DFT results

When BaPtBi2 [Cmmm, No. 65] is calculated with r2SCAN+rVV10 (remark: metallic, and in good metals electrons carry most of the heat), the bulk modulus divided by modulus of rigidity is 2.49, the transverse sound velocity is 1.48 km/s, the average speed of sound is 1.65 km/s, the θD is 157 K and the lower limit of lattice thermal conductivity is 0.33 W/(m K).
When Zr8CO3 [C2/m] is calculated with DFT (r2SCAN), the B0 is 161 GPa.
We ran r2SCAN+rVV10 on Ba4IrPt [C2/c, No. 15] and found that its area-normalized exfoliation energy is 32.0 meV/Å², its per-atom exfoliation energy is 151 meV per atom, its density of states D(EF) of the free-standing layer is 0.68 per eV per atom, its work function W of the 2D sheet is 2.45 eV and its layer thickness d (between outermost atomic centres) is 6.68 Å.
We ran r2SCAN+rVV10 on MoCr7 [I4/mmm, No. 139] and found that its cell volume per atom is 12 A^3/atom.
When vanadium(III) iodide [P42/m, No. 84] is calculated with r2SCAN+U+rVV10 (remark: the magnetic order is undecided), the maximum magnetic moment on an individual atom is 2.01 μ_B, the μ_0M_s is 0.16 T and the energy by which FM order is favored over the best competing order is 1 meV per magnetic atom. Experimentally, VI3 (R-3) has a saturation moment per atom of 0.3 μB (magnetization).
When YbPtGa [Pnma, No. 62] is calculated with DFT (r2SCAN) (remark: metallic, and in good metals electrons carry most of the heat), the bulk modulus divided by modulus of rigidity is 3.51, the longitudinal wave velocity is 3.42 km/s, the transverse sound velocity is 1.55 km/s, the average speed of sound is 1.75 km/s, the θD is 195 K and the lower limit of lattice thermal conductivity is 0.51 W/(m K).
When orthopyroxene MgMnSi2O6 is calculated with r2SCAN+U, the CBM effective mass is 0.47 m_0.
When MgGeTe2 [R-3m] is calculated with optB88-vdW, the CBM effective mass is 0.19 m_0.
When AgNiTe [F-43m, No. 216] is calculated with DFT (r2SCAN), the D(EF) is 0.58 per eV per atom.
When PdGe2 [Cmce, No. 64] is calculated with DFT (r2SCAN), the unscreened Drude ħω_p is 5.07 eV, the smallest principal Drude plasma energy ħω_p is 3.42 eV, the lowest bulk plasmon energy is 17.40 eV, the αs (opaque sample) is 37 %, the T_lum (film thickness 10 nm) is 15 % and the spectral extent of optical hyperbolicity is 0.00 eV.
We ran PET-OMat-S (machine-learned potential) on Mg3Cd3Se2Te4 [Cm, No. 8] and found that its cell volume per atom is 33 A^3/atom.
When SnGe(PO4)2 [C2/m, No. 12] is calculated with DFT (r2SCAN), the elastic constant C46 is -12.5 GPa.
We ran r2SCAN+U on RbAgPuCl6 [P-31c, No. 163] and found that its mean Bader effective charge QB of Rb is 0.90 e, its mean Bader effective charge QB of Ag is 0.65 e, its mean Bader effective charge QB of Pu is 2.31 e and its mean Bader effective charge QB of Cl is -0.64 e.
We ran hybrid DFT (HSE06) on Ag2ZrTe3 [C2/m, No. 12] and found that its theoretical Eg (direct) is 1.08 eV, its theoretical E_gap with SO coupling is 0.77 eV and its theoretical min. direct gap (incl. SOC) is 0.98 eV.
We ran DFT (r2SCAN) on Ti7Ga2 [P-3m1] and found that its CIELAB lightness L* is 78, its CIELAB a* is -2, its CIELAB b* is 1 and its colour coordinate C* (CIELAB) is 2.
When ordered Ba1.5Sr0.5C3 [P1, No. 1] is calculated with hybrid DFT (HSE06), the theoretical VBM–CBM gap is 1.0 eV.
When Ca2PtSi2 [P4/mbm, No. 127] is calculated with DFT (r2SCAN), the absorptive part ε2 of the interband dielectric function averaged from 800 to 2500 nm is 14.
When Sc3Hf4TiN8 [R-3m, No. 166] is calculated with DFT (r2SCAN), the 3d-projected local density of states at the Fermi level per eV per scandium atom is 0.29, the 5d-projected local density of states at the Fermi level per eV per hafnium atom is 0.32, the 3d-projected local density of states at the Fermi level per eV per titanium atom is 1.28 and the 2p-projected local density of states at the Fermi level per eV per nitrogen atom is 0.080.
When YAu4Al2 [Pnma] is calculated with DFT (r2SCAN), the D(EF) is 0.39 per eV per atom.
When a bismuth-on-silver antisite in silver bismuth disulfide [R-3m, No. 166] is calculated with DD-RSH-CAM (remark: further charges may be stable), the (2+/+) level relative to the valence band maximum is 1.03 eV, the (2+/+) level's depth below the conduction band minimum is 0.00 eV, the (+/0) level relative to the valence band maximum is 1.03 eV and the (+/0) level's depth below the conduction band minimum is 0.00 eV.
We ran DFT (r2SCAN) on MnPd6As [P4/mmm, No. 123] and found that its magnetic moment per atom is 0.6 μB per atom.
We ran HSE06 + SOC on Ge/AlAs0.75P0.25 on Ge(110) (remark: this method failed a lab check: barrier for electrons) and found that its CBO (AlAs0.75P0.25 relative to Ge) is -0.076 eV.
When ErHgGa [P63mc, No. 186] is calculated with DFT (r2SCAN), the formation energy per atom is -0.6 eV/atom.
When a copper interstitial defect in antimony trisulfate [P21/c, No. 14] is calculated with r2SCAN with HSE06 band edges, the zero-phonon line (ZPL) for electron capture at q = +2 is 3.70 eV, the Franck–Condon shift for electron capture at charge +2 is 1.11 eV, the mean energy of the phonons coupled to electron capture by a center of charge +2 is 68 meV, the classical electron capture barrier for charge state +2 is 1.52 eV, the peak photon energy emitted if electron capture by the +2 charge state is radiative is 2.59 eV and the spectral width of the emission at T = 300 K (e⁻ capture, initial q = +2) is 0.70 eV.